Calculated properties

[r²SCAN] β-Si3N4, boron–carbon defect pair (BSi–CSi): pairing energy for B_Si⁰ + C_Si⁺¹ -> (B_Si-C_Si)⁺¹ (> 0 is attractive) = 0.59 eV, pairing energy for B_Si⁰ + C_Si⁰ -> (B_Si-C_Si)⁰ (> 0 is attractive) = 0.55 eV, pairing energy for B_Si⁻¹ + C_Si⁰ -> (B_Si-C_Si)⁻¹ (> 0 is attractive) = -0.04 eV, pairing energy for B_Si⁻¹ + C_Si⁻¹ -> (B_Si-C_Si)⁻² (> 0 is attractive) = -0.16 eV, pairing energy for B_Si⁻¹ + C_Si⁻² -> (B_Si-C_Si)⁻³ (> 0 is attractive) = -0.76 eV
[r²SCAN] La2RhPdP2 (No. 187): electric field gradient (EFG) V_zz at lanthanum nuclei = -4.81 ×10²¹ V/m², asymmetry parameter of the electric field gradient at La = 0.00, absolute value of the nuclear quadrupole coupling constant of lanthanum = 24.0 MHz, highest nuclear quadrupole resonance frequency of lanthanum = 5.14 MHz, electric field gradient (EFG) V_zz at rhodium nuclei = 12.9 ×10²¹ V/m², asymmetry parameter of the electric field gradient at Rh = 0.00
[HSE06] MnCO3 (P2/c), B substituting for C, 1 in 6 (remark: not the ground state): energy of substitution = -1.4 eV
[r2SCAN+U+rVV10] Sr2CuF6 (No. 64): shear modulus = 31 GPa, Young's modulus (Y) = 82 GPa
[r²SCAN] Cs2Rb3NpO6 (No. 12): computed E_g (direct) = 1.55 eV, computed band-gap energy (incl. SOC) = 1.25 eV
[r²SCAN] CsNi(SCN)3 (No. 14): elastic stiffness C11 = 50.9 GPa, elastic stiffness C12 = 8.3 GPa, elastic stiffness C13 = 9.8 GPa, elastic stiffness C22 = 19.6 GPa, elastic stiffness C23 = 7.8 GPa, elastic stiffness C33 = 36.9 GPa
[HSE06] Sc2SeTe2 (No. 160): computed bandgap energy = 1.0 eV
[DD-RSH-CAM] CsOH·3H2O (No. 14), native cesium interstitial (Cs_i): trap level E_t − E_v (+1/0) = 9.41 eV, trap depth E_c − E_t (+1/0) = 0.12 eV
[r2SCAN+U] melilite Sr2CoGe2O7 (remark: One compound that might be among its lowest competing phases, Co29Ge13O56 (from the Materials Project, space group R3, with 98 atoms in its primitive cell), went uncalculated, so the energy above the hull may be too low): E above hull = 0.0 meV per atom
[r2SCAN+rVV10] a-Al0.65Si0.16Hf0.1Zr0.09O1.675 (remark: a learned potential made the glass): gravimetric density = 4.046 g/cm3, Young's modulus (Y) = 141 GPa, mean coordination of the cations = 4.83, avg. bond length = 1.862 Å, formation energy per atom (E_form) = -3.26 eV per atom
[r²SCAN] La2Rh3Zn (R-3m): stiffness matrix element C33 = 217.9 GPa, stiffness matrix element C44 = 22.81 GPa, isotropic Poisson ratio (VRH) = 0.361, aggregate compressional wave velocity V_P = 4.151 km s⁻¹, transverse sound velocity v_t of the polycrystalline aggregate = 1.935 km s⁻¹, Debye temperature Θ_D from the average sound velocity = 243.5 K
[RPBE against the same mixture relaxed again] rock-salt NbC (Fm-3m), compare: mixture: ΔE_RPBE vs. competing-phase mixture = 36 meV per atom